Simulation summary

ScAlN2 (P4/mmm) (-1.5% uniaxial strain along [110]) was studied in DFT (PBEsol), where its electron band mass equals 0.19 mₑ.
Within DFT (r2SCAN), loellingite FeAs₂ (-3% uniaxial strain along [100]) is found to have an electron band mass of 1.62 mₑ.
Within PBE+D4, cubic diamond (C) (+1.6% uniaxial strain along [001], other dimensions held) is found to have an electron band mass of 0.40 mₑ. Experiment gives unstrained C (diamond, Fd-3m) an electron mass of 0.386 m_e (single crystal, conductivity, time-resolved cyclotron resonance).
Within DFT (PBEsol), wurtzite ZnS (P63mc) (at 5 GPa) is found to have an electron band mass of 0.18 mₑ. Experiment gives ZnS (P63mc) at ambient pressure an electron mass of 0.28 m_e (experimental value quoted from Madelung's 1992 compilation).
Within DFT (PBEsol), BInN2 (I-42d) is found to have an electron band mass of 0.33 mₑ.
Within DFT-LDA, InGaAlP3 (P3m1) (+1.6% uniaxial strain along [0001]) is found to have an electron band mass of 0.12 mₑ.
famatinite Ga₃AlAs₄ (+3% uniaxial strain along [100], other dimensions held) was studied in SCAN, where its electron band mass equals 0.05 mₑ.
cubic Na₃LiBr₄ (Pm-3m) was studied in DFT (PBEsol), where its electron band mass equals 0.32 mₑ.
Within DFT (PBEsol), tetragonal Li₂CN₂ (I4/mmm) (+2% uniaxial strain along [001]) is found to have an electron band mass of 0.71 mₑ.
orthorhombic LiTlSe (Pnma) was studied in DFT (r2SCAN), where its electron band mass equals 0.38 mₑ.
Within DFT (PBEsol), trigonal BeCdSSe (P3m1) is found to have an electron band mass of 0.15 mₑ.
Within RPBE+D3, GaAlP2 (P-4m2) (-0.8% biaxial strain in the (100) plane) (remark: doubtful) is found to have an electron band mass of 0.30 mₑ.
Within GFN1-xTB (tight binding), w-BN (P6₃mc) (at 10 GPa) is found to have an electron band mass of 1.04 mₑ.
Within GLLB-SC, tetragonal MgZn₂S₂Se (I-4m2) is found to have an electron band mass of 0.21 mₑ.
orthorhombic CaLu₂Po₄ (Imma) was studied in r2SCAN+rVV10, where its electron band mass equals 0.34 mₑ.
trigonal GaAlN₂ (P3m1) (-1.2% biaxial strain in the (0001) plane) was studied in optB88-vdW, where its electron band mass equals 0.24 mₑ.
Within GFN1-xTB (tight binding), rocksalt AgBr (Fm-3m) is found to have an electron band mass of 0.60 mₑ. When it is measured, the electron mass is 0.215 m_e.
Within DFT (PBE), rhombohedral Al₄Sb₃As (R3m) is found to have an electron band mass of 0.09 mₑ.
Al2PSb (P-4m2) (+0.75% uniaxial strain along [001]) was studied in DFT-LDA (remark: doubtful), where its electron band mass equals 0.26 mₑ.
Y2O2Te (I4/mmm) (-1% biaxial strain in the (001) plane) was studied in DFT (PBEsol), where its electron band mass equals 2.02 mₑ.
B1 LiF was studied in DFT (PBEsol), where its electron band mass equals 0.88 mₑ.
grumiplucite (Bi2HgS4) (C2/m) was studied in r2SCAN+D4, where its electron band mass equals 0.31 mₑ.
zinc-blende GaAs (F-43m) (+2.25% shear strain between [110] and [001]) was studied in PBE+D3(BJ), where its electron band mass equals 0.02 mₑ. When unstrained GaAs (zinc blende, F-43m) is measured, the electron mass is 0.067 m_e (0 K).
3C-SiC (F-43m) (+2.4% uniaxial strain along [110], other dimensions held) was studied in DFT-LDA (remark: doubtful: differences from other cells or methods may come from unequal k-meshes, smearings or other settings), where its electron band mass equals 0.30 mₑ. Experiment gives unstrained SiC (zincblende, F-43m) an electron mass of 0.31 m_e.